First-principles data

BaCaRuInO6 (space group F-43m), on the lattice of BaCaRuAlO6; MVS; largest atomic spin magnetic moment: 2.068 μ_B
(11-20)-oriented FrCrSe<sub>2</sub> surface (space group R-3m), slab thickness = 7.7 Å; HISS; largest atomic spin magnetic moment: 3.358 μ_B
InMnGaF<sub>6</sub> (space group P312), (0001) in-plane biaxial strain of +3%; AM05; largest atomic spin magnetic moment: 4.628 μ_B; energy difference ΔE with respect to the unstrained lattice: 8.565 meV/atom; mean in-plane stress σ<sub>∥</sub> (positive = tensile): 2.677 GPa
rosiaite-type NiSb<sub>2</sub>O<sub>6</sub>, at 6 GPa; r²SCAN; largest atomic spin magnetic moment: 1.705 μ_B; vs measured: NiSb2O6 (P42/mnm) at ambient pressure: ordered moment 1.6 μB (for Ni, 1.5 K, neutron powder diffraction)
Na<sub>2</sub>AuCoO<sub>4</sub> (space group Pm), (100) in-plane biaxial strain of +1%; r²SCAN; largest atomic spin magnetic moment: 1.680 μ_B
Mn<sub>3</sub>Ni<sub>5</sub> (space group R-3m), at 2.5 GPa; PBEsol (remark: doubtful); largest atomic spin magnetic moment: 0.147 μ_B
(100)-oriented MnTiO<sub>3</sub> surface (space group Pnma), slab thickness = 10.6 Å; PBEsol+U (remark: not the ground state); largest atomic spin magnetic moment: 4.627 μ_B
LiVSi2O6 (space group C2/c), (001) surface, 9.9 Å film; r²SCAN; largest atomic spin magnetic moment: 1.598 μ_B
rhombohedral LaFeO<sub>3</sub>, uniaxially strained by +2% along [11-20], zero transverse strain; HSE06; largest atomic spin magnetic moment: 4.071 μ_B; vs measured: unstrained LaFeO3 (Pnma): ordered moment 4.65 μB (for Fe, 43 K, neutron powder diffraction)
HfMnCuRh (space group F-43m); PBEsol; largest atomic spin magnetic moment: 3.694 μ_B
BaTi<sub>2</sub>AlO<sub>6</sub> (space group Cm), v<sub>Ti</sub><sup>×</sup> defect (6-fold site), calculated in a cell of 30 atoms; r²SCAN (remark: doubtful: the cell, or its vacuum, may be too small for this result); largest atomic spin magnetic moment: 0.465 μ_B
LiCoF<sub>4</sub> (space group Cmmm); r²SCAN (remark: not the ground state); largest atomic spin magnetic moment: 3.065 μ_B; vs measured: LiCoF4 (P21/c): ordered moment 3.62 μB (for Co, 2 K, neutron powder diffraction)
MnBiO4 (space group I41/amd), (110) surface, 10.2 Å film; HSE06; largest atomic spin magnetic moment: 2.167 μ_B
PuO (space group R-3m); TM; largest atomic spin magnetic moment: 4.839 μ_B
Ta<sub>2</sub>Ag<sub>9</sub>Ni (space group P4/mmm); PBEsol (remark: doubtful); largest atomic spin magnetic moment: 0.839 μ_B
PuPd<sub>2</sub>Si<sub>2</sub> (space group I4/mmm), (110) biaxial strain, ε<sub>∥</sub> = +2.4%, ε<sub>⊥</sub> = 0; PBEsol (remark: doubtful: the result may have an error that comes from the set-up or the analysis); largest atomic spin magnetic moment: 4.910 μ_B